Hg₆Cs₂S₇ in P4₂nm, tetragonal was studied in HSE06 hybrid DFT, where its calculated Eg (direct) equals 1.21 eV and its calculated band gap with SOC equals 1.20 eV. In the lab, it shows a band gap of 1.63 eV (tetragonal).
MoV₂O₈ in Pmmn, orthorhombic was studied in HSE06 hybrid DFT, where its calculated Eg (direct) equals 2.61 eV.
Zn₂BaSb₂ in Pnma, orthorhombic was studied in HSEsol, where its calculated Eg (direct) equals 0.27 eV, its mass density equals 6.31 g/cm^3 and its energy relative to competing phases equals -68 meV/atom.
TaAg₂KS₄ in Ama2, orthorhombic was studied in HSE06 hybrid DFT, where its calculated Eg (direct) equals 3.01 eV.
Within HSE06 hybrid DFT, LaSbO₄ in Cmc2₁, orthorhombic is found to have a calculated Eg (direct) of 4.37 eV, a mass density of 6.62 g/cm^3 and an energy relative to competing phases of 29 meV/atom.
ZnI₂O₆ in P2₁, monoclinic was studied in HSE06 hybrid DFT, where its calculated Eg (direct) equals 4.79 eV.
TiLi₂K₂Se₄ in Ibam, orthorhombic was studied in HSE06 hybrid DFT, where its calculated Eg (direct) equals 2.83 eV.
Within HSE06 hybrid DFT, MgSiO₄H₂ in P2₁/c, monoclinic is found to have a calculated Eg (direct) of 7.27 eV.
PdCs₂As₂ in Cmcm, orthorhombic was studied in HSEsol, where its calculated Eg (direct) equals 1.84 eV, its mass density equals 5.25 g/cm^3 and its energy relative to competing phases equals -104 meV/atom.
LiCsGeF₆ in Imma, orthorhombic was studied in HSE06 hybrid DFT, where its calculated Eg (direct) equals 5.83 eV.
cubic Rb₃Sb in Fm3̄m, cubic was studied in HSEsol, where its calculated Eg (direct) equals 1.35 eV, its mass density equals 3.80 g/cm^3 and its energy relative to competing phases equals 20 meV/atom. Measurements on it find a band gap of 1.0 eV (cubic, Li3Bi type, p-type). Measurements on Rb3Sb (cubic) find a density of 3.64 g/cm³ (X-ray density).
Within HSE06 hybrid DFT, Sb2O2S in Pmmn is found to have a calculated Eg (direct) of 3.54 eV.
Within HSE06 hybrid DFT, Na₂Rb₄Cs₃As₃ in P3̄m1, trigonal is found to have a calculated Eg (direct) of 1.45 eV.
LiHS in P4/nmm, tetragonal was studied in r2SCAN meta-GGA, where its calculated Eg (direct) equals 3.36 eV.
cotunnite-type BaCl₂ was studied in r2SCAN0, where its calculated Eg (direct) equals 7.38 eV, its mass density equals 3.91 g/cm^3 and its energy relative to competing phases equals 7 meV/atom. In the lab, it shows a density of 3.86 g/cm³ (α).
Within HSE06 hybrid DFT, Ba3AlSiH5 in R3m is found to have a calculated Eg (direct) of 1.69 eV.
Within DFT (PBE), Nb₂Tb₄O₁₁ in Cm, monoclinic (remark: 4f levels left out) is found to have a calculated Eg (direct) of 3.38 eV.
Within DFT (PBE), Mn₂Li₁₀O₇ in P1̄, triclinic is found to have a calculated Eg (direct) of 2.03 eV.
Li3TlHg2Te4 in I-4m2 was studied in HSE06 hybrid DFT, where its calculated Eg (direct) equals 1.61 eV.
LiGe2N3 in Imm2 was studied in HSE06 hybrid DFT, where its calculated Eg (direct) equals 3.39 eV. Experiment gives LiGe2N3 (Cmc21) a band gap of 4.16 eV.
ScNaAs₂O₇ in C2, monoclinic was studied in HSE06 hybrid DFT, where its calculated Eg (direct) equals 5.93 eV.
Within HSE06 hybrid DFT, Sn₄InCs₃ in Pmn2₁, orthorhombic is found to have a calculated Eg (direct) of 1.29 eV.
WTl₃O₃F₃ in R3, rhombohedral was studied in HSE06 hybrid DFT, where its calculated Eg (direct) equals 4.76 eV.
MnLu₂Se₄ in Fd3̄m, cubic was studied in DFT (PBE), where its calculated Eg (direct) equals 1.19 eV.
MgBiO₂Cl in P4mm, tetragonal was studied in HSE06 hybrid DFT, where its calculated Eg (direct) equals 4.57 eV.
Within r2SCAN+U, Mn4NF5 in C2 is found to have a calculated Eg (direct) of 1.92 eV.
Within HSE06 hybrid DFT, KP7 in P21/m is found to have a calculated Eg (direct) of 2.20 eV.
Within r2SCAN+U, CoO₂ in I4₁/amd, tetragonal is found to have a calculated Eg (direct) of 1.46 eV.
Within HSE06 hybrid DFT, Li7Ag2Bi3 in Imm2 is found to have a calculated Eg (direct) of 0.16 eV.
Tl₄CsBr₅ in P4/mmm, tetragonal was studied in HSE06 hybrid DFT, where its calculated Eg (direct) equals 2.97 eV.
Within HSE06 hybrid DFT, SrC₂O₅ in C2, monoclinic is found to have a calculated Eg (direct) of 6.92 eV, a mass density of 2.84 g/cm^3 and an energy relative to competing phases of 98 meV/atom.
Within HSE06 hybrid DFT, NaScCr2O8 in I-4m2 is found to have a calculated Eg (direct) of 3.24 eV.